Computed values

With PET-OMAD-S (machine-learned potential), we obtain for Mg4IrCu (space group I422) (at 10 GPa) a V/N of 16 Å3/atom.

Calculations on Ba2CeUS6 (space group P21/c) with r2SCAN+rVV10 yield a V/N of 28 Å3/atom.

With r2SCAN, we obtain for cubic Mg$_{7}$In (space group #225) a V/N of 23 Å3/atom.

With PBEsol, we obtain for orthorhombic CuPtAl$_{2}$ (space group #47) a V/N of 14 Å3/atom.

Calculations on tetragonal TaRh$_{2}$Al (space group #123) with HSE06 yield a V/N of 14 Å3/atom.

Calculations on monoclinic GdCd$_{4}$O(BO$_{3}$)$_{3}$ (space group #8) with r2SCAN yield a V/N of 12 Å3/atom. Experiment gives it a volume of 12.04 Å³/atom (293 K, diffraction).

With SCAN+rVV10, we obtain for trigonal GeSnS$_{3}$Te (space group #156) a V/N of 23 Å3/atom.

Calculations on IrWSe5 (space group P21) with r2SCAN+rVV10 yield a V/N of 21 Å3/atom.

Calculations on Ba5Ca4 (space group I4/mmm) with r2SCAN yield a V/N of 56 Å3/atom.

With rVV10, we obtain for AlSeCl (space group P3m1) a V/N of 26 Å3/atom.

Calculations on tetragonal NaAlSiO$_{4}$ (space group #82) with HSE06 yield a V/N of 13 Å3/atom. As measured, NaAlSiO4 (P32) has a volume of 13.44 Å³/atom (300 K, diffraction).

With r2SCAN, we obtain for Mg5ZnIn2 (space group I4/mmm) a V/N of 21 Å3/atom.